- Hf0.52Sr0.19Si0.18Zr0.11Ox glass: r2SCAN+rVV10 (remark: a learned potential made the glass) optical relative permittivity ε_opt 3.69, total static dielectric constant 14.8
- C4H4O2N2 (P-1): r2SCAN+rVV10 effective mass of electrons at an angle of 5° to the crystallographic b axis 2.1 m0, electron effective mass along a direction 9° from the reciprocal axis c* 4.5 m0, effective electron mass at 16° to the a* axis 11 m0
- Cu2HgSiSe2S2 (Fmm2), at 300 K: r2SCAN median MFP of heat-carrying phonons 18 nm, median phonon group velocity (heat-carrying modes) 1.6 km s⁻¹, median relaxation time of heat-carrying phonons 12 ps
- InAl2NP2 (Imm2), +3% biaxial strain in the (001) plane: PBE0-1/3 calculated electronic band gap 2.9 eV
- Re3S4Br (P21/c): r2SCAN+SOC VB spin splitting 0.00 meV, k-linear spin-splitting coefficient of the valence band 0.00 eV Å, spin-orbit-induced spin splitting in the conduction band 0.00 meV, conduction-band spin-splitting coefficient α 0.00 eV Å
- C14H10FNO2 (#2): r2SCAN+rVV10 energy above the convex hull 246 meV/atom, cohesive energy (E_coh) 5.31 eV per atom, ρ 1.58 g/cm^3
- brownmillerite-type C2A, at 300 K: r2SCAN median MFP of heat-carrying phonons 32 nm, median phonon group velocity (heat-carrying modes) 4.6 km s⁻¹, median relaxation time of heat-carrying phonons 5.8 ps
- Ti4N (#65): PBEsol+DMFT largest lasting magnetic moment of any d shell in the paramagnetic regime 0.143 Bohr magnetons, maximum instantaneous local moment of a d shell 1.630 Bohr magnetons, quasiparticle mass enhancement 1.232
- InGa3N4 (P-43m), holes: HSE06+SOC 300 K Seebeck coefficient when doped to 1e+18 carriers per cubic centimeter 652 uV/K, 300 K Seebeck coefficient when doped to 1e+19 carriers per cubic centimeter 454 uV/K, 300 K Seebeck coefficient when doped to 1e+20 carriers per cubic centimeter 260 uV/K, 300 K Seebeck coefficient when doped to 1e+21 carriers per cubic centimeter 94 uV/K
- W(110) on top of B-terminated ScB2(0001) (aluminium diboride type): r2SCAN+rVV10 work of separation W_sep 6.43 J/m2, interfacial work of adhesion (bounded above by 2γ of the metal) 6.43 J/m2, Young's contact angle 50 degrees, interlayer distance at the interface 1.81 Å
- rhombohedral AgBiSe2 (R-3m): r2SCAN calculated Eg (direct) 1.19 eV, calculated fundamental gap including spin–orbit effects 0.22 eV; vs expt.: AgBiSe2 (P-3m1): band gap = 0.6 eV (at an unstated temperature)
- Gd3Ga5O12 (Ia-3d): r2SCAN heat capacity per unit mass at 300 K 0.385 J/(g K)
- tungsten digermanide (WGe2) (#62): r2SCAN occupation n_5d per W atom 5.3, mean energy of the filled tungsten 5d states measured from the Fermi level -2.81 eV, occupation n_4s per Ge atom 1.3, mean energy of the filled germanium 4s states measured from the Fermi level -9.29 eV, occupation n_4p per Ge atom 2.7, mean energy of the filled germanium 4p states measured from the Fermi level -4.35 eV
- Au2BiSb (#59): r2SCAN+rVV10 interband imaginary permittivity ε″ at 0.5 eV 97, interband imaginary permittivity ε″ at 0.75 eV 58, interband imaginary permittivity ε″ at 1 eV 30, interband imaginary permittivity ε″ at 1.25 eV 21, interband imaginary permittivity ε″ at 1.5 eV 18, interband imaginary permittivity ε″ at 2 eV 16
- P2N7H12Cl (#2): r2SCAN+rVV10 energy above the convex hull 11 meV/atom, cohesive energy (E_coh) 3.70 eV per atom, ρ 1.70 g/cm^3
- rock-salt MgO(100)/cubic KCl(100): r2SCAN+rVV10 work of separation W_sep 0.284 J/m2, shortest interatomic distance across the interface 2.93 Å, interfacial dipole energy 0.167 eV